## Sc2ZrIr (space group Cmcm)
r2SCAN results
K0: 84 GPa

## LiScAuAl (space group F-43m)
PET-MAD-S 1.6 (machine-learned potential) results
K0: 90 GPa

## BiAlO3 (space group R-3)
r2SCAN+rVV10 results
K0: 50 GPa

## BaYAgTe3 (space group Cmcm)
r2SCAN+rVV10 results
K0: 41 GPa

## Mg6InGa (space group C2/m)
r2SCAN results
K0: 45 GPa

## body-centered cubic wolfram
LAK results
K0: 307 GPa
experiment: bulk modulus 323 GPa

## Al2AsSb (space group P3m1)
PBEsol results
K0: 61 GPa